Task: estimate the r2SCAN+U shifted to the HSE06 gap result for Na2CuMnF8 (space group C2/m, No. 12).
Answer: refractive index at long wavelengths 1.51, electronic permittivity 2.28, refractive index at 589 nm 1.53, birefringence at long wavelengths 0.085, birefringence at 589 nm 0.098 and Abbe number 39

Q: What does r²SCAN give for Ta3Ga2N (space group P4132, No. 213)?
A: The quadrupole coupling size (Ga) is 18.3 MHz, the highest NQR line (Ga) is 9.15 MHz, the field gradient Vzz (N) is -0.62 ×10²¹ V/m², the field gradient's asymmetry (N) is 0.00, the quadrupole coupling size (N) is 0.306 MHz and the highest NQR line (N) is 0.229 MHz.

Q: What does HSE give for C on O's site next to Si on Hf's site in monoclinic HfO2 (space group P21/c) (remark: C_O–Si_Hf(+6) has rearranged away from the named sites; C_O–Si_Hf(+6) may not be converged)?
A: The transition level above valence band (+6/+4) is 1.88 eV and the transition level below conduction band (+6/+4) is 3.80 eV.

Task: estimate the HSE result for Ca2YbSb2 (space group P-3m1, No. 164).
Answer: theoretical least direct gap 1.69 eV, theoretical band gap with spin-orbit coupling 0.93 eV and theoretical least direct gap with spin-orbit coupling 1.36 eV

Q: What does AM05 give for alpha-AgGaO2?
A: The volume is 12.1 Å³ per atom.
As measured, AgGaO2 (Pna21) has a volume of 13.59 Å³/atom (293 K, diffraction).

Task: estimate the r²SCAN result for Ni7Si8 (space group P2/m, No. 10).
Answer: elastic constant (C44) 82.7 GPa, elastic constant (C55) 74.4 GPa, elastic constant (C66) 99.6 GPa, elastic constant (C15) 12.1 GPa, elastic constant (C25) -1.3 GPa and elastic constant (C35) 19.6 GPa

Q: What does r²SCAN give for Mg2SeS (space group R-3m, No. 166) (T = 300 K)?
A: The lattice thermal conductivity within one 100 nm grain (a) is 4.3 W/(m K), the lattice thermal conductivity within one 100 nm grain (b) is 4.3 W/(m K) and the lattice thermal conductivity within one 100 nm grain (c) is 3.7 W/(m K).

Task: estimate the GW (G0W0@r2SCAN) result for CoF2 (space group P42/mnm, No. 136).
Answer: theoretical least direct gap 5.53 eV, theoretical band gap with spin-orbit coupling 5.44 eV, quasiparticle weight at valence top 0.74 and quasiparticle weight at conduction bottom 0.72

Q: What does r²SCAN give for SnC (space group P63mc, No. 186) (+0.8% [11-20] uniaxial strain)?
A: The theoretical smallest direct gap is 1.023 eV.

Q: What does r²SCAN give for TaRh6In5 (space group Cmmm)?
A: The shear modulus is 69.1 GPa, the Young's modulus is 184 GPa, the Poisson ratio is 0.33, the density is 11.6 g/cm³, the hydrostatic bulk modulus is 178 GPa and the universal anisotropy index is 0.57.

Q: What does r2SCAN+U give for spinel ZnCo2O4?
A: The energy above hull is 0.0 meV/atom and the density is 6.25 g/cm³.

Task: estimate the r2SCAN+rVV10 result for CsFeS2 (space group Immm, No. 71) (remark: elastically unstable).
Answer: elastic constant (C44) -1.9 GPa, elastic constant (C55) 9.7 GPa and elastic constant (C66) 5.5 GPa